First-principles data

According to PBEsol, MgO (space group P4₂/mnm) has a lowest zone-center optical phonon frequency (negative if imaginary) of 103.5 cm-1, an average ε∞ of 2.946, a directionally averaged linear coefficient of thermal expansion (CTE) at 300 K of 4.929 ×10⁻⁶ K⁻¹, an average Grüneisen parameter at 300 K of 0.667, a Cp at 300 K of 36.56 J/(mol K) and a S at 298.15 K of 30.18 J/(mol K). Experiment gives MgO (Fm-3m) a Grüneisen parameter of 1.54 (300 K, from measured expansion). Experiment gives MgO (cubic, Fm-3m) a linear thermal expansion coefficient of 13.8 10⁻⁶/K (single crystal, 298 to 573 K). Experiment gives MgO (periclase, Fm-3m) a heat capacity of 37.8 J/(mol K) (298 K) and a standard entropy of 6.44 cal/(mol K) (298 K). Experiment gives MgO (phase not stated) an electronic permittivity of 2.95 (optical frequencies).